Computed values

Within G0W0 from r2SCAN, Be₂AlPN₄ (space group I4̄2m) is found to have an offset of the lowest direct bandgap above the fundamental bandgap in one-shot GW before excitonic corrections of 0.11 eV.

C₁₂H₁₀Br₂ZnN₂O₄ (space group P1̄) (same cell size and shape as C₁₂H₁₀Cl₂ZnN₂O₄) was studied in DD-RSH-CAM, where its calculated VBM–CBM gap equals 4.72 eV.

Within r2SCAN+rVV10, RbGeI3 (space group Pm-3m) is found to have a principal component of the electric field gradient at the rubidium site of 0.00 ×10²¹ V/m², a principal component of the electric field gradient at the germanium site of 0.00 ×10²¹ V/m², a principal component of the electric field gradient at the iodine site of 48.4 ×10²¹ V/m², an I quadrupolar asymmetry parameter ηQ of 0.00, an I NQCC (absolute value) of 806 MHz and a frequency of the uppermost I NQR line of 242 MHz.

Within r2SCAN+U, braunite Mn₇SiO₁₂ is found to have a calculated VBM–CBM gap of 0.57 eV.

Within r2SCAN, BaMg₂InSi (space group I4mm) is found to have a Si 3p electron count per atom (filled states) of 4.0 and a Si 3p-band center vs. EF (occupied states) of -2.19 eV.

Within r2SCAN+rVV10, KPaAs₂ (space group R3̄m) (at T = 300 K) is found to have a median mean free path Λ of thermal energy carriers of 42 nm, a median phonon group velocity (heat-carrying modes) of 1.9 km s⁻¹ and a median heat-carrier lifetime of 21 ps.

Li2PbPaBr8 (space group P-1) was studied in r2SCAN+rVV10, where its net magnetization equals 0.030 T.

ZnSnSbP (space group I2₁2₁2₁) was studied in r2SCAN+rVV10, where its energy separation ΔE to the next valence band equals 0.04 eV.

KLi4Zn3F12 (space group Im-3) was studied in HSE06, where its calculated band gap in one spin channel equals 7.80 eV.

Within r2SCAN, MnIr₃ (space group Pmmn) is found to have a Fermi-level DOS projected onto Mn 3d orbitals (per eV per Mn atom) of 0.73 and a Fermi-level DOS projected onto Ir 5d orbitals (per eV per Ir atom) of 1.02.

Within r2SCAN with spin–orbit coupling, Cs₂KMnF₆ (space group I4/mmm) is found to have a magnetocrystalline anisotropy energy per unit volume of 0.64 MJ/m³, an E_MCA of 0.74 meV per magnetic atom, a μ₀H_a of 6.4 T, a hardness parameter κ of 3.57, a BH_max limit of 13 kJ/m³ and a net spin magnetization of 0.25 T.

Ti on La's site in hexagonal La2O3 (space group P-3m1) was studied in r2SCAN with HSE06 band edges, where its (2−/3−) thermodynamic transition level above the valence band edge equals 5.15 eV.

Conduction electrons in TiCoBi (space group F4̄3m) was studied in r2SCAN with spin–orbit coupling (remark: The undoped crystal's own electrons and holes change the coefficient by 10 μV/K or more up to 10¹⁹ per cm³ at 900 K, and the second set's often at heavier doping and lower temperature too. Those values hang on the gap, and on giving electrons and holes the same relaxation time. HSE06 gives these bands a gap of 1.10 eV), where its Seebeck coefficient S at T = 300 K and doping concentration 1e+18 cm⁻³ equals -694 μV/K, its Seebeck coefficient S at T = 300 K and doping concentration 1e+19 cm⁻³ equals -496 μV/K, its Seebeck coefficient S at T = 300 K and doping concentration 1e+20 cm⁻³ equals -299 μV/K and its Seebeck coefficient S at T = 300 K and doping concentration 1e+21 cm⁻³ equals -119 μV/K.

Within r2SCAN, Ta₃ReRu (space group P4/mmm) is found to have a principal component of the electric field gradient at the rhenium site of -3.01 ×10²¹ V/m², a Re quadrupolar asymmetry parameter ηQ of 0.00, a Re NQCC (absolute value) of 141 MHz, a frequency of the uppermost Re NQR line of 42.3 MHz, a principal component of the electric field gradient at the ruthenium site of -4.11 ×10²¹ V/m² and a Ru quadrupolar asymmetry parameter ηQ of 0.00.

Within r2SCAN, Mn₅ZnGa₄ (space group P1̄) is found to have a largest atomic magnetic moment of 3.49 μB, a net magnetization of 0.00 T, a Fermi-level spin polarization magnitude of 0.00 % and a min(E_non-FM) − EFM of -34 meV per magnetic atom.

Sc3AgO (space group Pm-3m) was studied in r2SCAN, where its volume-specific absorption cross-section σ_abs/V of a small sphere in H₂O (400–700 nm) equals 21 μm²/μm³ and its volume-specific absorption cross-section σ_abs/V of a small sphere in H₂O (700–1350 nm) equals 6.1 μm²/μm³.

Sr2FeAuS4 (space group Pm) was studied in r2SCAN, where its theoretical density equals 4.80 g cm⁻³, its energy above the lowest-energy combination of other phases equals 66 meV/atom and its cohesive energy equals 4.31 eV per atom.

Within PET-OMat-S+D3(BJ) (machine-learned potential), half-Heusler TiNiPb is found to have an aggregate compressional wave velocity VP of 4.479 km s⁻¹, a S-wave velocity of the polycrystalline material of 2.377 km s⁻¹ and a Debye characteristic temperature from elastic data of 303.4 K.

Within OFR2, half-Heusler ErPdBi is found to have an elastic stiffness coefficient c33 of 147 GPa, an elastic stiffness coefficient c44 of 45.7 GPa and an elastic stiffness coefficient c66 of 45.7 GPa.

Sulfur at the phosphorus position (SP) in Cd₂GeP₄ (space group Pnma) (Wyckoff site 4c, atomic coordinates 0.1, 0.25, 0.96) was studied in r2SCAN with HSE06 band edges (remark: further charges may be stable), where its (+/−) thermodynamic transition level above the valence band edge equals 1.21 eV and its (+/−) thermodynamic transition level below the conduction band edge equals 0.06 eV.

Bi₂P₄O₁₃ (space group C2/c) was studied in r2SCAN shifted to the HSE06 gap with spin–orbit coupling, where its zero-frequency electronic refractive index equals 1.77, its optical permittivity ε_opt equals 3.12, its RI at 589 nm equals 1.80, its static electronic birefringence equals 0.055, its Δn(589 nm) equals 0.061 and its Abbe number Vd equals 38.

Measurements on unstrained SrTa2O6 (Pnma) find a volume of 13.12 Å³/atom (diffraction). Within HSE06, strontium metatantalate (space group P3̄1m) (biaxially strained by -1.2% in the (101̄0) plane) is found to have a mean atomic volume of 14.3 A^3/atom.

silver plumbite (space group C2/c) was studied in r2SCAN shifted to the HSE06 gap, where its calculated onset–gap separation (E_onset − E_gap) equals 0.70 eV, its absorption threshold for vertical transitions at α = 10 μm⁻¹ equals 3.34 eV, its linear absorption coefficient (direct transitions, 589 nm) equals 0.00 per μm and its ideal PCE at 0.5 μm absorber thickness (direct transitions only) equals 4.4 %.

Within r2SCAN, Rb3In3SnO8 (space group R-3m) is found to have an in-plane (ab) hole effective mass of 2.6 m_0 and a hole effective mass along c of 6.9 m_0.